r²SCAN+U run on Mn2(PO4)Cl (#33) finished: energy above hull = 0.0 meV/atom, density = 3.51 g/cm³
r²SCAN+U run on Cu2CdO3 (#59) finished: energy above hull = 37 meV/atom, density = 6.80 g/cm³
r²SCAN+U run on Li2NiNpO6 (#1) finished: energy above hull = 140 meV/atom, density = 6.43 g/cm³
DFT (r2SCAN) run on Li3Ra2TaN4 (#15) finished: energy above hull = 11 meV/atom, cohesive energy = 4.41 eV/atom, density = 7.26 g/cm³, formation energy with spin-orbit coupling = -0.937 eV/atom
r²SCAN+rVV10 run on Ba3Ga3As5 (R-3c) finished: energy above hull = 10 meV/atom, cohesive energy = 3.79 eV/atom, density = 5.18 g/cm³
r²SCAN+rVV10 run on K2CeCu2Se4 (#12) finished: energy above hull = 0.0 meV/atom, cohesive energy = 4.08 eV/atom, density = 4.94 g/cm³
DFT (r2SCAN) run on PrPS4 (I41/acd) (remark: 4f levels left out) finished: energy above hull = 0.0 meV/atom, density = 3.36 g/cm³
DFT (r2SCAN) run on PbMoO3(SeO3) (#2) finished: energy above hull = 0.0 meV/atom, cohesive energy = 4.69 eV/atom, density = 5.98 g/cm³, formation energy with spin-orbit coupling = -1.531 eV/atom [experimental value: PbMoO3(SeO3) (triclinic): density = 6.071 g/cm³ (calculated from X-ray cell)]
r²SCAN+U run on LiCuCoF6 (#102) finished: energy above hull = 9 meV/atom, density = 4.24 g/cm³
r²SCAN+rVV10 run on cesium dichloroiodide (#166) finished: energy above hull = 0.0 meV/atom, cohesive energy = 2.60 eV/atom, density = 4.01 g/cm³, formation energy with spin-orbit coupling = -1.388 eV/atom [experimental value: density = 3.86 g/cm³, formation enthalpy = -511 kJ/mol (powder, reaction calorimetry with aqueous silver nitrate)]
r²SCAN+rVV10 run on manganese disulfide (#12) finished: energy above hull = 0.0 meV/atom, cohesive energy = 4.00 eV/atom, density = 3.57 g/cm³ [experimental value: MnS2 (Pa-3): density = 3.463 g/cm³ (specific gravity relative to water)]
r²SCAN+rVV10 run on SnSiSe3 (#14) finished: energy above hull = 10 meV/atom, cohesive energy = 3.76 eV/atom, density = 4.63 g/cm³, formation energy with spin-orbit coupling = -0.478 eV/atom
r²SCAN+rVV10 run on Cs2MgTiS4 (#70) finished: energy above hull = 53 meV/atom, cohesive energy = 4.19 eV/atom, density = 3.07 g/cm³
DFT (r2SCAN) run on AgCd2TeO6 (P1) finished: energy above hull = 49 meV/atom, cohesive energy = 3.43 eV/atom, density = 7.07 g/cm³, formation energy with spin-orbit coupling = -0.994 eV/atom
r²SCAN+rVV10 run on RbKAuSb (#40) finished: energy above hull = 6 meV/atom, cohesive energy = 2.66 eV/atom, density = 5.29 g/cm³, formation energy with spin-orbit coupling = -0.567 eV/atom
r²SCAN+rVV10 run on Sm2SeCl4 (C2/c) (remark: 4f levels left out) finished: energy above hull = 20 meV/atom, density = 4.95 g/cm³